Calculated properties

r2SCAN gives Mg6AuIn2 in P-62m, No. 189 a R at λ = 450 nm of 79 %, a R at λ = 550 nm of 77 %, a R at λ = 633 nm of 78 % and a R at λ = 650 nm of 79 %.
r2SCAN predicts that SrZrPt2 in P4/mmm, No. 123 has a density of 10.84 g/cm^3, an average nearest-neighbor distance of 2.945 Å, an a of 3.425 Å, a unit cell dimension c of 7.434 Å and a ⟨d⟩ from the Pt site to its 5 NNs of 2.832 Å.
r²SCAN with HSE06 band edges predicts that a Dy-for-Cu substitution in CuGePS in R3m (remark: further charges may be stable; 4f levels left out) has a (+/2+) double donor level above the valence band of 0.54 eV, a (+/2+) double donor level below the conduction band of 0.10 eV, a (0/+) donor level above the valence band of 0.62 eV and a (0/+) donor level below the conduction band of 0.03 eV.
r²SCAN+rVV10 gives cubic CoAl (110) with a tetragonal Hf3Ge2 (100) overlayer an ideal work of separation (W_sep) of 3.09 J/m^2, a shortest interfacial contact distance of 2.29 Å and a contact potential difference of -1.60 eV.
In the lab, AgInTe2 (I-42d) shows a volume of 33.02 Å³/atom (diffraction). N12-SX predicts that chalcopyrite silver indium ditelluride has a volume per atom of 34.2 Å³ per atom.
r2SCAN predicts that CsPrCr2O8 in P-3m1, No. 164 has a conduction-band effective mass of 2.00 m0.
r2SCAN gives ScPd3Sn2 in Cmmm a R at λ = 450 nm of 46 %, a R at λ = 550 nm of 52 %, a R at λ = 633 nm of 56 % and a R at λ = 650 nm of 57 %.
PBEsol predicts that the (411) surface of VW4Ge2Si in I4/mcm has a WF of 4.47 eV.